First-principles data

formula & symmetry & theory & remark & result & expt. \\
\hline
α-GaHO$_2$ & No. 62 & DFT-HSE06 & - & calculated direct band gap 5.47 eV; calculated band-gap energy (incl. SOC) 5.46 eV & GaHO2 (Pnma): band gap = 4.9 eV (nanostructure, UV-vis absorption); GaHO2 (α, orthorhombic, Pnma): optical gap = 5.27 eV (direct allowed, sol-gel film on quartz annealed at 300 C, UV-VIS absorption) \\
sodium cobalt fluoride NaCo2F6 & C2/m & DFT-HSE06 & - & calculated direct band gap 0.46 eV & - \\
Ba2EuMoO6 & Fm-3m & DFT-HSE06 & - & calculated direct band gap 0.47 eV & - \\
C11H8F7N2O3PS & Pc & DFT-HSE06 & - & calculated direct band gap 4.07 eV; calculated band-gap energy (incl. SOC) 4.07 eV & - \\
rubidium potassium silver phosphide (Rb$_2$KAg$_3$P$_2$) & No. 166 & r2SCAN+rVV10 & - & calculated direct band gap 1.62 eV & - \\
Mn5Si3O12 & Ia-3d & r2SCAN0 & - & calculated direct band gap 3.99 eV & - \\
Br$_7$Rh$_3$Te & No. 156 & DFT-HSE06 & - & calculated direct band gap 2.19 eV; calculated band-gap energy (incl. SOC) 2.06 eV; calculated smallest same-k valence-to-conduction gap with SOC 2.12 eV & - \\
CsYTe2 & R-3m & DFT-HSE06 & - & calculated direct band gap 2.82 eV; calculated density 4.99 g/cm3; formation energy with respect to competing phases -66 meV per atom & - \\
gadolinium ruthenium oxide (Gd$_3$RuO$_7$) & No. 36 & DFT-HSE06 & - & calculated direct band gap 2.40 eV & - \\
C$_{10}$H$_{11}$MnO$_3$ & No. 11 & DFT-HSE06 & - & calculated direct band gap 5.00 eV; calculated band-gap energy (incl. SOC) 5.00 eV & - \\
AsBrCdHg & No. 51 & r2SCAN+rVV10 & - & calculated direct band gap 1.55 eV & - \\
indium uranium bromide In3UBr7 & P1 & DFT-HSE06 & - & calculated direct band gap 2.00 eV & - \\
La3Au3Bi4 & I-43d & r2SCAN+rVV10 & - & calculated direct band gap 0.61 eV; calculated band-gap energy (incl. SOC) 0.39 eV & - \\
francium manganese fluoride (Fr$_2$MnF$_6$) & No. 225 & r2SCAN+U & - & calculated direct band gap 4.07 eV; calculated band-gap energy (incl. SOC) 3.68 eV & - \\
potassium neptunium fluoride (K$_4$NpF$_{10}$) & No. 87 & DFT-HSE06 & - & calculated direct band gap 0.20 eV & - \\
C$_{16}$H$_{14}$FeN$_5$O$_3$S & No. 2 & r2SCAN+rVV10 & - & calculated direct band gap 2.04 eV & - \\
O$_9$P$_2$Te$_2$ & No. 9 & GW (G0W0 from r2SCAN) & - & calculated direct band gap 6.03 eV; Z$_{VBM}$ 0.79; QP weight at the CBM 0.83; calculated band-gap energy (incl. SOC) 5.89 eV; calculated smallest same-k valence-to-conduction gap with SOC 5.91 eV & band gap = 4.3 eV \\
Ge$_2$I$_2$Se & No. 166 & DFT-HSE06 & - & calculated direct band gap 1.45 eV; calculated band-gap energy (incl. SOC) 1.36 eV; calculated smallest same-k valence-to-conduction gap with SOC 1.36 eV & - \\
Li3GaRh2O6 & C2/m & DFT-HSE06 & - & calculated direct band gap 3.85 eV; calculated band-gap energy (incl. SOC) 3.83 eV & - \\
holmium yttrium nitride (Ho$_5$YN$_6$) & No. 12 & DFT-HSE06 & 4f levels left out & calculated direct band gap 1.39 eV & - \\
samarium manganese rhodium oxide (Sm$_2$MnRhO$_6$) & No. 2 & DFT-HSE06 & 4f levels left out & calculated direct band gap 2.12 eV & - \\
Cs2TlIF2 & P4/mmm & DFT-HSE06 & - & calculated direct band gap 2.78 eV; calculated band-gap energy (incl. SOC) 2.56 eV; calculated smallest same-k valence-to-conduction gap with SOC 2.56 eV & - \\
zinc gallium molybdenum oxide (Zn$_2$GaMoO$_5$) & No. 156 & DFT-r2SCAN & - & calculated direct band gap 0.52 eV & - \\
TlPbMnBr5 & C2/c & DFT-HSE06 & - & calculated direct band gap 4.17 eV; calculated band-gap energy (incl. SOC) 3.48 eV & - \\
sodium magnesium manganese oxide (Na$_2$MgMnO$_4$) & No. 10 & DFT-HSE06 & - & calculated direct band gap 3.47 eV & - \\
sodium praseodymium telluride (NaPrTe$_2$) & No. 166 & DFT-HSE06 & 4f levels left out & calculated direct band gap 2.71 eV & - \\
europium lutetium selenide (EuLu$_2$Se$_4$) & No. 62 & r2SCAN+rVV10 & - & calculated direct band gap 0.19 eV & band gap = 1.7 eV (optical) \\
NaMg2TcN4 & Pmn21 & DFT-HSE06 & - & calculated direct band gap 3.09 eV; calculated band-gap energy (incl. SOC) 3.07 eV & - \\
potassium sodium molybdenum oxide (KNaMoO$_4$) & No. 11 & DFT-HSE06 & - & calculated direct band gap 6.04 eV; calculated band-gap energy (incl. SOC) 6.02 eV & - \\
thallium mercury uranium chloride TlHg2UCl6 & Fm-3m & DFT-HSE06 & - & calculated direct band gap 1.85 eV & - \\
Nd2Te4O11 & C2/c & DFT-HSE06 & 4f levels left out & calculated direct band gap 4.82 eV; calculated band-gap energy (incl. SOC) 4.62 eV; calculated smallest same-k valence-to-conduction gap with SOC 4.79 eV & - \\
Cl$_2$F$_6$K$_3$Ta & No. 164 & DFT-r2SCAN & - & calculated direct band gap 4.31 eV; calculated band-gap energy (incl. SOC) 4.16 eV & - \\